Computed values

Task: estimate the PBEsol+SOC result for K₂H₂Se [C2/c].
Answer: lowest optical phonon at the zone centre (negative if imaginary) -105.7 cm⁻¹

Task: estimate the PBEsol+DMFT result for the Nb-Co-Mg compound Nb₃Co₂Mg₃ [P6̄2m].
Answer: largest lasting moment of a d shell in the paramagnet 0.275 μB, largest instantaneous moment of a d shell 1.791 μB and mass enhancement of the quasiparticles 1.373

Task: estimate the r2SCAN+rVV10 result for C₃₀H₂₄Mo₄N₆Ni₂O₁₄ [P1̄].
Answer: mean electron effective mass 5.60 m_e

Task: estimate the r2SCAN+U result for a (010) slab of Sr₂VO(AsO₄)₂ [Cc] (outermost layer 2 O, subsurface Sr and As, from the bulk band edges).
Answer: surface electron affinity 4.14 eV

Q: What does r2SCAN+rVV10 shifted to the HSE06 gap give for the cesium silver calcium bromide Cs₂AgCaBr₅ [Cmc2₁]?
A: The onset of direct absorption at 1 per μm is 4.25 eV, the calculated onset above band gap is 0.07 eV, the onset of direct absorption at 10 per μm is 6.19 eV, the direct absorption at 589 nm is 0.00 per μm and the efficiency of an ideal solar cell 0.5 μm thick by direct absorption is 0.0 %.

Task: estimate the DFT (r2SCAN) result for K₂Ti(BO₃)₂ [R3̄m].
Answer: bulk modulus 90 GPa

Q: What does DFT (r2SCAN) give for the Mg-Zr-Ti compound Mg₃Zr₁₂Ti [P4/mmm]?
A: The mean Bader charge (Mg) is 1.41 e, the mean Bader charge (Zr) is -0.37 e and the mean Bader charge (Ti) is 0.22 e.

Task: estimate the HSE06+SOC result for electrons in the conduction band of half-Heusler HfIrSb.
Answer: highest power factor over relaxation time (with a coefficient of at least 100 microvolt per K, 300 K) 1.9 ×10¹⁰ W/(m K² s)

Q: What does DFT (r2SCAN) give for the Ca-Pd compound Ca₃Pd₂ [R3̄]?
A: The plasma energy is 2.7 eV, the root mean square Fermi speed is 0.44 ×10⁶ m/s, the states of both spins at Fermi level is 0.37 per eV per atom, the electron phonon coupling lambda is 0.13, the transport electron phonon coupling is 0.13 and the phonon energy below which half of the transport coupling lies is 10 meV.

Task: estimate the HSE06+SOC result for the GaAs₀.₄₃₇₅P₀.₃₇₅Sb₀.₁₈₇₅–Ge heterointerface, strained to GaAs (110) (remark: this method failed a lab check: barrier for electrons).
Answer: electron barrier from the first layer into the second -0.211 eV

Task: estimate the r2SCAN+rVV10 result for CaCl₂(010)/BaO(100).
Answer: work of separation 0.184 J/m², shortest distance across 3.39 Å and interface dipole 0.262 eV

Task: estimate the Stillinger-Weber (force field) result for Cd₂Zn₃Se₃Te₂ [R3m].
Answer: volume 26.8 Å³/atom

Q: What does optB88-vdW give for CsSCN (caesium thiocyanate) [Pnma]?
A: The longitudinal speed of sound is 2.78 km/s, the transverse speed of sound is 1.35 km/s and the Debye temperature is 149 K.
Measurements on it find a Debye temperature of 132 K (from elastic constants, from room-temperature ultrasonic elastic constants).

Q: What does r2SCAN+rVV10 give for C₈H₁₁N₉O₅ [P2₁/m]?
A: The mean electron effective mass is 3.20 m_e.

Q: What does r2SCAN+rVV10 with HSE06 band edges give for NaCl(100)/AlP(100)?
A: The valence offset (film less substrate) is -3.87 eV and the conduction offset (film less substrate) is 0.547 eV.

Task: estimate the r2SCAN+U result for VBO3 [P21/m].
Answer: net magnetic moment 0.40 μB/atom
When VBO3 (R-3c) is measured, the saturation moment per atom is 0.362 μB (single crystal, static magnetisation).